Computed values

Formula & Space group & Case & Method & Result & experimental value \\
\hline
ordered Sc$_{0.5}$Ga$_{0.5}$N(10-10) surface & No. 166 & 4.5 Å thick layer & r2SCAN meta-GGA & theoretical smallest direct gap 0.252 eV & - \\
TlI & Fm-3m & on the lattice of TlAt & r2SCAN+rVV10 & theoretical smallest direct gap 2.425 eV & unstrained TlI (Cmcm): band gap 2.87 eV (single crystal, 2 K, polarised reflectance) \\
Ag2 Be1 I4(101) surface & No. 121 & 16.7 Å thick layer & HSE06 hybrid DFT & theoretical smallest direct gap 3.774 eV & - \\
Sb2 Zn1(100) surface & No. 96 & 8.9 Å thick layer & r2SCAN meta-GGA & theoretical smallest direct gap 1.081 eV & - \\
La2Hf2O7 & Fd-3m & on the lattice of Lu2Hf2O7 & r2SCAN+D3(BJ) & theoretical smallest direct gap 4.819 eV & - \\
Cl5 Sb1 & No. 14 & under 1 GPa & HISS & theoretical smallest direct gap 3.596 eV; hole mass (harmonic mean over directions) 2.035 m_e & - \\
Nb1 O4 Tl3 & No. 44 & - & r2SCAN0 & theoretical smallest direct gap 4.751 eV & - \\
BiSbO3 & Pna21 & -1.5% uniaxial strain along [100] & HSE06 hybrid DFT & theoretical smallest direct gap 3.445 eV & - \\
Bi2 S2 Sb1 & No. 12 & same cell size and shape as Bi$_{2}$AsS$_{2}$ & LAK & theoretical smallest direct gap 0.555 eV & - \\
C$_{12}$H$_{14}$N$_{2}$O$_{2}$Te$_{4}$ & No. 14 & - & HSE06+D3 & theoretical smallest direct gap 1.272 eV & - \\
I4 Se1 Tl2 & No. 139 & - & TASK & theoretical smallest direct gap 2.140 eV & - \\
ordered AgBr$_{0.5}$I$_{0.5}$ & - & two-dimensional (2D) nanosheet, bilayer, parallel stacking, I above a hollow site & rev-vdW-DF2 & theoretical smallest direct gap 1.161 eV & - \\
Bi4P2Se3 & P-3m1 & - & DFT-LDA & theoretical smallest direct gap 0.293 eV & - \\
Cs2 Sc1 Se4 Y1 & No. 164 & under biaxial strain of +3.6% in the (11-20) plane, other dimensions fixed & BEEF-vdW & theoretical smallest direct gap 1.911 eV & - \\
As1 Cl1 Te1 & No. 186 & -1.2% strain applied along the [1-100] axis & DD-RSH-CAM & theoretical smallest direct gap 1.888 eV & - \\
Na1 S2 Sb1 & No. 15 & - & HSE06 hybrid DFT & theoretical smallest direct gap 1.649 eV & Na1 S2 Sb1 (alloy, Fm-3m): smallest direct gap 2.0 eV (film, optical absorption) \\
NaBGeO4 & I-4 & - & r2SCAN0 & theoretical smallest direct gap 7.981 eV & - \\
S1 Zn1 & No. 156 & under biaxial strain of +2% in the (10-10) plane, other dimensions fixed & GW (G0W0@r2SCAN) & theoretical smallest direct gap 3.352 eV & unstrained S1 Zn1 (zincblende, F-43m): band gap 3.7 eV (300 K) \\
As2 Cd1 Mg1 P2 Sn2 & No. 1 & +3% strain applied along the [100] axis & HSEsol & theoretical smallest direct gap 1.155 eV; energy relative to the unstrained cell 3.867 meV/atom; uniaxial stress, positive in tension 1.655 GPa & - \\
Sr2GeO2Te2 & C2/m & - & DFT (PBEsol) & theoretical smallest direct gap 0.635 eV & - \\
Ag3PS4 & I-42m & - & r2SCAN meta-GGA & theoretical smallest direct gap 1.718 eV & Ag3PS4 (Pmn21): band gap 2.43 eV (powder, diffuse reflectance) \\
CH$_{6}$F$_{6}$N$_{3}$As & No. 166 & under 4.5 GPa & B3LYP & theoretical smallest direct gap 5.106 eV & - \\
C$_{13}$H$_{10}$N$_{4}$O$_{5}$ & No. 5 & under 2 GPa & HSE06+D3(BJ) & theoretical smallest direct gap 2.775 eV & - \\
Br6 Ge2 Sn1 & No. 12 & - & DFT-LDA & theoretical smallest direct gap 1.775 eV & - \\